| formula | space group | case | lab value | method | remark | result |
|---|---|---|---|---|---|---|
| ZnGaAlTeSe3 | P1, triclinic | at 300 kelvin | - | r2SCAN+rVV10 | - | frequency below which heat is carried (50%) 39 cm-1; frequency below which heat is carried (90%) 75 cm-1 |
| InAl4AsSb4 | R3m, rhombohedral | - | - | r²SCAN | - | lowest optical phonon at the zone centre (negative if imaginary) 35.89 cm⁻¹ |
| Ag2GeTe3 | Cmc21, orthorhombic | - | - | r2SCAN+rVV10 and r2SCAN | - | electron Frohlich coupling 0.068; electron polaron binding 1.2 meV; electron polaron mass 0.065 m_e; hole Frohlich coupling 0.153; hole polaron binding 2.8 meV |
| BaSr2Zn4 | Immm, orthorhombic | - | - | r²SCAN | - | volume 30.1 Å³/atom |
| Zr8SiGe3 | P422, tetragonal | - | - | r²SCAN | - | density of states within about 0.4 eV of the Fermi level 0.491 states/eV per atom; highest zone-centre vibration of the computed cell 319.2 cm⁻¹; energy of mixing from Zr2Si and Zr2Ge in the I4/mcm structure 1.208 meV/atom |
| B4P2AsSb | P-4m2, tetragonal | - | - | rev-vdW-DF2 | - | lowest optical phonon at the zone centre (negative if imaginary) 128.2 cm⁻¹ |
| Sb3Te2S8 | C2/m, monoclinic | - | - | r2SCAN+rVV10 | - | density 4.22 g/cm³ |
| Ba2PdCuSb2 | P-6m2, hexagonal | - | - | r2SCAN+rVV10 | - | unscreened plasma energy of free electrons 3.14 eV; least unscreened plasma energy over polarisations 0.20 eV; lowest plasmon 11.26 eV; sunlight absorbed by an opaque piece 59 %; daylight through a 10 nm film 43 %; width of hyperbolic range 0.34 eV |
| BaCu2Si | Pmmn | - | - | r²SCAN | - | resistivity times mean free path along worst axis 59.4 ×10⁻¹⁶ Ω m² |
| NiCoMnS3 | P21/m, monoclinic | - | - | r2SCAN+rVV10 | - | elastic constant (C44) 36.6 GPa; elastic constant (C55) 27.6 GPa; elastic constant (C66) 21.0 GPa; elastic constant (C15) 6.7 GPa; elastic constant (C25) 5.0 GPa; elastic constant (C35) 29.4 GPa |
| Y2Ni2Si2C | C2/m, monoclinic | - | - | r²SCAN | - | band centre from the Fermi level (filled shells, C 2p) -3.73 eV |
| SiGe3O8 | P-4, tetragonal | - | - | r²SCAN | - | lowest optical phonon at the zone centre (negative if imaginary) 43.34 cm⁻¹ |
| AgIn5S8 | P-42m | - | - | HSE06 | - | electronic permittivity 5.55; refractive index 2.36; birefringence 0.009; reflectance below the gap 0.163; electronic polarisability 50.6 Å³ per formula unit |
| C12H10BiCl3N2 | P-1, triclinic | - | - | r2SCAN+rVV10 | - | mean Bader charge (N) -1.36 e; mean Bader charge (H) 0.09 e; mean Bader charge (C) 0.16 e; mean Bader charge (Bi) 1.76 e; mean Bader charge (Cl) -0.65 e |
| C14H10N6O4Zn | Cc | - | - | r2SCAN+rVV10 | - | electrons per atom (filled shells, Zn 3d) 10; band centre from the valence band top (filled shells, Zn 3d) -3.97 eV; electrons per atom (filled shells, C 2p) 2.7; band centre from the valence band top (filled shells, C 2p) -4.63 eV; electrons per atom (filled shells, O 2p) 4.7; band centre from the valence band top (filled shells, O 2p) -3.47 eV |
| ScMg2Zr | P4mm, tetragonal | - | - | r²SCAN | - | interband ε2 (3 eV) 12; interband ε2 (5 eV) 3.2 |
| Co2Ni2Ga | R-3m, rhombohedral | - | - | r²SCAN | - | colour CIELAB (L*) 81; colour CIELAB (a*) 2; colour CIELAB (b*) 3; colour CIELAB (C*) 4 |
| K2NiCl6 | Fm-3m | - | - | r2SCAN+U+rVV10 | - | mean electron mass 0.76 m_e |
| zinc tin phosphide | P-4m2, tetragonal | - | ZnSnP2 (I-42d): thermal conductivity 4.2 W/(m K) (polycrystal, 300 K, flash thermal diffusivity) | PBEsol | - | lowest optical phonon at the zone centre (negative if imaginary) 79.44 cm⁻¹; mean lattice thermal conductivity at 300 K 48.75 W/(m K); lattice thermal conductivity across the c axis at 300 K 51.24 W/(m K); lattice thermal conductivity along the c axis at 300 K 43.76 W/(m K); mean lattice thermal conductivity at 300 K with a single isotope of each element 58.12 W/(m K) |
| cubic strontium manganite | - | - | ordered moment 2.6 μB (for Mn, 77 K, neutron diffraction) | HSE06 | - | sizes of the largest moments within atomic spheres (Mn) 2.54 μB |
| amorphous (Hf0.58Ge0.3Si0.12)O2 | - | - | - | r2SCAN+rVV10 | a learned potential made the glass | harmonic heat capacity (100 K) 0.140 J/(g K); harmonic heat capacity (150 K) 0.208 J/(g K); harmonic heat capacity (200 K) 0.262 J/(g K); harmonic heat capacity (250 K) 0.303 J/(g K); harmonic heat capacity (300 K) 0.335 J/(g K); harmonic heat capacity (400 K) 0.378 J/(g K) |
| P4/mmm TiAlN2(001) [rock salt (100)] on I-42d CdSnP2(100) | - | - | - | r2SCAN+rVV10 | - | shortest distance across 2.37 Å; interface dipole -3.17 eV |
| Ca4Fe9O17 | C2 | (110) surface, ending in 2 O over Fe, FeO3, Ca, 2 Fe and O | - | r²SCAN | - | work function 4.62 eV |
| uranyl metaborate | C2, monoclinic | sheet, 3L | - | MACE-MPA-0+D3(BJ) (machine-learned potential) | - | cleavage energy 0.40 J/m2 |
| Zr2AuZn6 | P-3m1 | - | - | r²SCAN | - | plasma frequency 4.09 eV; rms Fermi velocity 4.38 ×10⁵ m/s; resistivity times mean free path 13.6 ×10⁻¹⁶ Ω m²; lowest plasma frequency 4.07 eV; highest plasma frequency 4.11 eV; resistivity times mean free path along best axis 13.2 ×10⁻¹⁶ Ω m² |
| C6Cl10 | P21/c, monoclinic | - | - | r2SCAN+rVV10 | - | energy above hull 161 meV/atom; cohesive energy 3.80 eV/atom; density 2.21 g/cm³ |
| MgV3O7(110) | Pnma, orthorhombic | terminated by O over V and 2 O | - | r2SCAN+U | - | filled surface states above valence top 0.58 eV; empty surface states below conduction bottom 0.56 eV; tensile surface stress averaged over directions 1.0 N/m |
| BiAuSeS | R3m, rhombohedral | electrons | - | r2SCAN + SOC | The undoped crystal's own electrons and holes change the coefficient by 10 μV/K or more up to 10¹⁹ per cm³ at 600 K and up to 10¹⁹ at 900 K, and the second set's often at heavier doping and lower temperature too. Those values hang on the gap, and on giving electrons and holes the same relaxation time. r2SCAN usually makes a gap too narrow. HSE06 gives these bands a gap of 0.71 eV | Seebeck coefficient at 600 K (doping 1e+18 per cm³) -167 μV/K; Seebeck coefficient at 600 K (doping 1e+19 per cm³) -238 μV/K; Seebeck coefficient at 600 K (doping 1e+20 per cm³) -103 μV/K |
| LaMg2Pd2Ga2 | R-3m | - | - | r²SCAN | - | width of hyperbolic range 0.00 eV; mean interband ε2 from 800 to 2500 nm 35 |
| La2Sc4Sn3O2 | I4/mmm, tetragonal | - | - | r²SCAN | - | mean interband ε2 from 800 to 2500 nm 18 |
| Fm-3m K2S(110) on R-3c Al2O3(01-12) | - | - | - | r2SCAN+rVV10 | - | work of separation 0.644 J/m²; shortest distance across 2.40 Å; interface dipole -1.90 eV |
| YCoIrSi2 | I-4m2, tetragonal | - | - | r²SCAN | - | elastic constant (C11) 300 GPa; elastic constant (C12) 124 GPa; elastic constant (C13) 102 GPa; elastic constant (C33) 284 GPa; elastic constant (C44) 114 GPa; elastic constant (C66) 133 GPa |